First-principles data

r²SCAN+rVV10 predicts that Pd1 S6 V2 in C2/m has a ΔEf of -0.75 eV per atom.

r2SCAN meta-GGA predicts that B1 C2 Ca2 Li1 in P4/mbm has a ΔEf of -0.08 eV per atom.

DFT-LDA gives Cu1 In1 S2 in P3m1 a ΔEf of -0.52 eV per atom. As measured, Cu1 In1 S2 (I-42d) has a formation enthalpy of -222 kJ/mol (from 902 to 1,110 K, by Knudsen-cell mass spectrometry).

r²SCAN+rVV10 gives Ba2 Br1 Ge1 in Pnma a ΔEf of -1.33 eV per atom.